First-principles data

When Sc$_2$PdGa$_2$ (#127) is calculated with GGA-PBEsol, the bulk modulus is 106 GPa.
We ran r²SCAN on BaIrAl$_6$ (#123) and found that its volume is 20.5 Å³/atom.
We ran r²SCAN on Sc$_2$Sn (#189) and found that its shear modulus is 36 GPa and its Young's modulus is 93 GPa.
We ran r²SCAN on SrNi$_2$Cu$_4$ (#139) and found that its mean Bader basin volume (Sr) is 15.3 Å³, its mean Bader basin volume (Ni) is 13.7 Å³ and its mean Bader basin volume (Cu) is 13.9 Å³.
We ran r²SCAN on AgZn$_2$GaSe$_4$ (#121) and found that its field gradient Vzz (Ga) is -1.57 ×10²¹ V/m², its field gradient's asymmetry (Ga) is 0.00, its quadrupole coupling size (Ga) is 6.48 MHz, its highest NQR line (Ga) is 3.24 MHz, its field gradient Vzz (Se) is -13.3 ×10²¹ V/m² and its field gradient's asymmetry (Se) is 0.97.
When NaDyCu$_6$O$_8$ (#200) is calculated with r2SCAN+U (remark: 4f moments left out), the largest atomic moment is 0.59 μB, the magnetisation is 0.00 T and the lead of parallel spins over the best other order is -71 meV per magnetic atom.
We ran GGA-PBEsol on SrAuH3 (R3m) (remark: doubtful: two programs disagree under PBEsol) and found that its elastic constant C44 is -24.02 GPa.
We ran r2SCAN+U+rVV10 on CsRbCoBr$_4$ (#11) and found that its volume is 35.2 Å³/atom.
When Sc$_3$BiSe$_4$Te$_2$ (#8) is calculated with vdW-DF2, the computed smallest direct gap is 1.080 eV.
We ran r²SCAN on SrScSi$_4$ (#55) and found that its mean Bader basin volume (Sr) is 19.0 Å³, its mean Bader basin volume (Sc) is 11.6 Å³ and its mean Bader basin volume (Si) is 22.7 Å³.
We ran PET-MAD-S 1.6 (machine-learned potential) on Sn$_7$C (#215) and found that its lowest optical phonon at the zone centre (negative if imaginary) is 50.51 cm⁻¹.
We ran r²SCAN on IrPt$_4$ (#87) and found that its interband ε2 (0.5 eV) is 379, its interband ε2 (0.75 eV) is 128, its interband ε2 (1 eV) is 68, its interband ε2 (1.25 eV) is 47, its interband ε2 (1.5 eV) is 36 and its interband ε2 (2 eV) is 24.
When U$_3$Pd$_2$PtIn$_3$ (#174) is calculated with optB88-vdW (remark: doubtful: it includes the strain energy of another functional's geometry), the energy of mixing from UPdIn and UPtIn in the P-62m structure is -17.14 meV/atom.
When BaAs$_2$O$_6$ (#162) (600 K) is calculated with r²SCAN, the median free path (heat carriers) is 8.3 nm, the median speed (heat carriers) is 3.3 km/s and the median lifetime (heat carriers) is 3.6 ps.
We ran r²SCAN on La2Au3Al4Sn (P-4m2) and found that its field gradient Vzz (La) is 6.55 ×10²¹ V/m², its field gradient's asymmetry (La) is 0.71, its quadrupole coupling size (La) is 32.6 MHz, its highest NQR line (La) is 6.62 MHz, its field gradient Vzz (Sn) is -19.5 ×10²¹ V/m² and its field gradient's asymmetry (Sn) is 0.00.
When GaAl$_2$N$_3$ (#129) ((110) biaxial strain, ε = +1.2%) is calculated with HSE, the computed band gap is 3.47 eV. Experiment gives GaAl2N3 (alloy, P63mc) a band gap of 4.87 eV (film, optical transmittance and reflectance).